formula; symmetry; measured; method; cell volume per atom [Å³/atom]
Sr5Zn4; C2/m; -; r2SCAN; 34
Li4MnRhO6; C2, #5; -; r2SCAN+U; 9
Zn3AsI3; Pm, #6; -; PBEsol; 30
Ba2AgZn3; Cm, #8; -; r2SCAN; 26
Rb2AgVS4; Fddd, #70; volume = 28.16 Å³/atom (diffraction); optB88-vdW; 28
Ba2PtCuZn6; R-3m; -; r2SCAN; 22
YZnNS; R-3m, #166; -; HSE06+D3(BJ); 17
Pa4H15; I-43d, #220; -; r2SCAN; 9